Compound; Symmetry; Method; Remark; Heat of formation [eV/atom]; experimental value
monoclinic AsBi4P; Cm; rVV10; -; 0.10; -
monoclinic TlAuZrTe3; P21/m; r²SCAN+rVV10; -; -0.65; -
NaZnPbSb; F-43m; LDA; -; 0.02; -
C18H12Cl4; P-1; HSE06+D3(BJ); doubtful: the cell isn't fully relaxed; -0.03; -
orthorhombic C4H3CuI2N2; P212121; r²SCAN+rVV10; -; 0.07; -
orthorhombic Fr2PdTe2; Immm; r²SCAN+rVV10; -; -0.92; -
rhombohedral Ag3TiF7; R3m; r2SCAN; -; -2.31; -
Hf2NbFe; P4/mmm; r2SCAN; -; 0.00; -
orthorhombic Sn2AlNbO6; Pmm2; LDA; doubtful: it includes the strain energy of another functional's geometry; -2.58; -
Ta4CoNi; Cccm; MS-B86bl; doubtful: it includes the strain energy of another functional's geometry; -0.25; -
GeIrTe; Pbca; r2SCAN; -; -0.44; -
tetragonal CoGa3; P42/mnm; vdW-DF2; -; -0.09; formation enthalpy = -117.6 kJ/mol (powder, 298 K, direct synthesis calorimetry)
TaGeP; P4/nmm; r2SCAN; -; -0.48; -
Ga2SeS2; Cm; PET-MAD-S 1.6 (machine-learned potential); -; -0.79; -
RbCuC2; P4/mmm; HSE06; -; 0.24; -
monoclinic AlRuO3; P21/c; r2SCAN; -; -2.10; -